RaPu(PO4)2 in C2/c / r²SCAN shifted to the HSE06 gap / long-wavelength index of refraction: 1.83 / electronic dielectric constant: 3.34 / refractive index at 589 nm: 1.87 / birefringence Δn at long wavelengths: 0.050 / birefringence at a wavelength of 589 nm: 0.060 / Abbe value: 27
gold (Au) / revTPSS / orientation-averaged shear modulus G: 30.2 GPa / E<sub>iso</sub>: 85.8 GPa / ν<sub>iso</sub>: 0.419 / elastic stiffness constant C<sub>11</sub>: 199 GPa / elastic stiffness constant C<sub>12</sub>: 166 GPa / elastic stiffness constant C<sub>13</sub>: 166 GPa [experiment: shear modulus 27.5 GPa, Young's modulus 80 GPa, Poisson's ratio 0.42, C11 187 GPa (fcc, single crystal), C12 157 GPa (fcc)]
Ga<sub>2</sub>InSb<sub>3</sub> in P6<sub>3</sub>mc / r2SCAN meta-GGA (remark: without LO-TO splitting) / highest optical phonon frequency at Γ: 215 cm-1
Zn<sub>9</sub>Ag<sub>2</sub>Sc in R-3m / r2SCAN meta-GGA / average atomic basin volume of scandium from Bader analysis: 12.6 Å³ / average atomic basin volume of silver from Bader analysis: 19.3 Å³ / average atomic basin volume of zinc from Bader analysis: 14.7 Å³
lanthanum pentaphosphate (LaP<sub>5</sub>O<sub>14</sub>) in P2<sub>1</sub>/c / r2SCAN meta-GGA / principal component of the electric field gradient at the lanthanum site: 9.76 ×10²¹ V/m² / asymmetry parameter η of the La EFG tensor: 0.86 / size of the La NMR quadrupolar coupling C<sub>Q</sub>: 48.6 MHz / highest La NQR frequency: 9.60 MHz
Fr<sub>5</sub>HF<sub>4</sub> in I4/m / LAK / theoretical E<sub>g</sub> (direct): 3.697 eV
MoW<sub>2</sub> in C2/m / r2SCAN meta-GGA / principal component of the electric field gradient at the molybdenum site: 0.93 ×10²¹ V/m² / asymmetry parameter η of the Mo EFG tensor: 0.02 / size of the Mo NMR quadrupolar coupling C<sub>Q</sub>: 0.493 MHz / highest Mo NQR frequency: 0.148 MHz
CsHBrI in Pm / evGW@r²SCAN / theoretical E<sub>g</sub>: 7.1 eV
PbTe<sub>3</sub> in I4/mmm / r²SCAN+rVV10 / electron occupation of the 6s subshell per lead atom: 1.9 / normalized first moment of the occupied Pb 6s projected density of states about E<sub>F</sub>: -7.99 eV / electron occupation of the 6p subshell per lead atom: 1.9 / electron occupation of the 5s subshell per tellurium atom: 1.9 / normalized first moment of the occupied Te 5s projected density of states about E<sub>F</sub>: -11.39 eV / electron occupation of the 5p subshell per tellurium atom: 4.1
ZnSeO4 in Cmcm, at 300 K / r2SCAN meta-GGA / 3rd-order/2nd-order force ratio in percent for thermal displacements with classical statistics: 15 / percentage contribution of four-phonon processes to the scattering of heat-carrying phonons: 11 / percentage contribution of tunneling to thermal conductivity: 9
Ag5Sn in C2, -2% biaxial strain in the (100) plane / vdW-DF3-opt2 / electronic density of states near the Fermi level (within about 0.2 eV): 0.275 states/eV per atom
amorphous Fe57B26Al17 / r2SCAN meta-GGA (remark: a learned potential made the glass) / density: 6.195 g cm⁻³ / mean coordination number ⟨r⟩: 11.8 / mean bond distance: 2.453 angstrom / formation energy per atom (E<sub>form</sub>): -0.0515 eV per atom